Computed values

epsilon-TaN (No. 189)
functional: PBEsol
mass per unit volume: 14.44 g cm⁻³
average distance from each atom to its closest neighbor: 2.076 Å
lattice parameter a: 5.178 Å
cell parameter along the c axis: 2.897 Å
d_min(Ta–any atom): 2.037 Å
expt.: density 14.1 g/cm³ (hexagonal, directly measured, not X-ray density), a = 5.191, c = 2.906 Å (ε, hexagonal)

LaB2C4 (Pmma)
functional: PBEsol
full-QHA αV/3 at room temperature (PBEsol): 4.6 10⁻⁶/K
fraction of the positive thermal expansion canceled by negative-Grüneisen modes at room temperature (PBEsol): 0.0 %

CsI3 (Pnma), temperature: 300
functional: Boltzmann equation in r2SCAN+rVV10
average κL at room temperature (BTE, r2SCAN): 0.23 W/(m·K)

hexagonal InS (No. 194), nanosheet, 3-layer
functional: HSE06@PBE
calculated bandgap energy: 1.85 eV
expt.: bulk InS (β, orthorhombic, Pnnm): band gap 2.07 eV (indirect)

monoclinic SiO₂ (No. 5)
functional: r2SCAN+D3(BJ)
calculated direct band gap: 6.401 eV
expt.: SiO2 (P42/mnm): optical gap 8.75 eV (single crystal, 290 K, optical absorption threshold)

Al₆Ga₃₀N₃₆ doped with carbon
functional: HSE06 with charge correction, and PBE+U band edges corrected to HSE06
trap energy ET − EV: 1.080 eV

rhombohedral ScAlN₂ (No. 160)
functional: BLYP
remark: doubtful
hole effective mass mh* harmonically averaged over directions: 4.084 m_e

CsCl-type RuSi (Pm-3m)
functional: LDA
atomic volume: 12.2 Å3/atom